DFT results

DFT-LDA gives B1 lithium hydride (LiH) (remark: doubtful) a mean linear thermal expansion coefficient at 300 K of 25.36 10⁻⁶/K, a mean Grüneisen parameter at 300 K of 1.071, a heat capacity at constant pressure at 300 K of 26.62 J/(mol K) and an entropy at 298.15 K of 17.242 J/(mol K). In the lab, it shows a linear thermal expansion coefficient of 52.4 10⁻⁶/K (polycrystal, 300 to 755 K, mean, pressed rods, dilatometry), a heat capacity of 27.96 J/(mol K) (298 K) and a standard entropy of 20.01 J/(mol K) (298 K).

GGA-PBEsol predicts that SnGaCaH (No. 156) has a mean linear thermal expansion coefficient at 300 K of 16.95 10⁻⁶/K, a mean Grüneisen parameter at 300 K of 1.290, a heat capacity at constant pressure at 300 K of 82.48 J/(mol K) and an entropy at 298.15 K of 122.00 J/(mol K).

GGA-PBE predicts that periclase (magnesia) (MgO) has a mean linear thermal expansion coefficient at 300 K of 11.44 10⁻⁶/K, a mean Grüneisen parameter at 300 K of 1.605, a heat capacity at constant pressure at 300 K of 38.28 J/(mol K) and an entropy at 298.15 K of 28.54 J/(mol K). In experiments on MgO (Fm-3m), the linear thermal expansion coefficient is 13.5 10⁻⁶/K (mean value), the Grüneisen parameter is 1.515 (rock salt, 293 K), the heat capacity is 37.15 J/(mol K) (periclase, 298 K) and the standard entropy is 27 J/(mol K) (298.15 K, evaluated compilation).

PET-OMAD-S (machine-learned potential) predicts that rock-salt RbH (Fm-3m) (remark: doubtful) has a mean linear thermal expansion coefficient at 300 K of 31.81 10⁻⁶/K, a mean Grüneisen parameter at 300 K of 1.069, a heat capacity at constant pressure at 300 K of 39.94 J/(mol K) and an entropy at 298.15 K of 65.00 J/(mol K).